Laboratory data

[measured] Ta2C (hcp, P-3m1, 3 atoms per cell): conventional cell volume = 41.27 Å³, or 13.76 Å³ per atom
[measured] NiO (Fm-3m, 8 atoms per cell, diffraction): conventional cell volume = 73.03 Å³, or 9.13 Å³ per atom